First-principles data

Li3CrH6 (#12) was studied in PET-OMat-S (machine-learned potential), where its mean atomic volume equals 8.3 Å³ per atom.
Na2Ru(OH)6 (P-3) was studied in r2SCAN+rVV10, where its mean atomic volume equals 8.8 Å³ per atom.
KIn2F7 (#71) was studied in r2SCAN, where its mean atomic volume equals 14.7 Å³ per atom. Measurements on KIn2F7 (P21/m) find a volume of 14.44 Å³/atom (diffraction).
Within MACE-MPA-0 (machine-learned potential), Ca2HfO4 (#139) is found to have a mean atomic volume of 14.4 Å³ per atom.
BaSrO4 (#65) (biaxially strained by +0.5% in the (100) plane) was studied in MACE-MPA-0 (machine-learned potential), where its mean atomic volume equals 16.3 Å³ per atom.
Cu2Ta4O11 (Ama2) was studied in r2SCAN, where its mean atomic volume equals 12.4 Å³ per atom.
Within r2SCAN, Mg3Rh4Ge (#123) is found to have a mean atomic volume of 14.2 Å³ per atom.
Within LDA, Sn2SiC (P3m1) (+1% uniaxial strain along [0001]) is found to have a mean atomic volume of 20.4 Å³ per atom.
Within PET-OMat-S (machine-learned potential), Y3Fe2In (#123) is found to have a mean atomic volume of 22.2 Å³ per atom.
Zn4MnSe4S (#44) was studied in r2SCAN, where its mean atomic volume equals 22.5 Å³ per atom.
Within r2SCAN+U, quadruple perovskite SmCu3Fe4O12 is found to have a mean atomic volume of 10.1 Å³ per atom. Experimentally, it has a volume of 9.88 Å³/atom (300 K, diffraction).
CaNi2GaSi (#107) was studied in HSE06, where its mean atomic volume equals 16.1 Å³ per atom.
Within r2SCAN, Ta3C2 (#164) is found to have a mean atomic volume of 12.8 Å³ per atom.
FeV4O12 (#1) was studied in r2SCAN+U, where its mean atomic volume equals 13.9 Å³ per atom.
Within RPBE, alpha-Zr (#194) is found to have a mean atomic volume of 24.0 Å³ per atom. In the lab, it shows a volume of 23.28 Å³/atom (diffraction).
NbNi2Al3 (#123) was studied in PBEsol, where its mean atomic volume equals 13.2 Å³ per atom.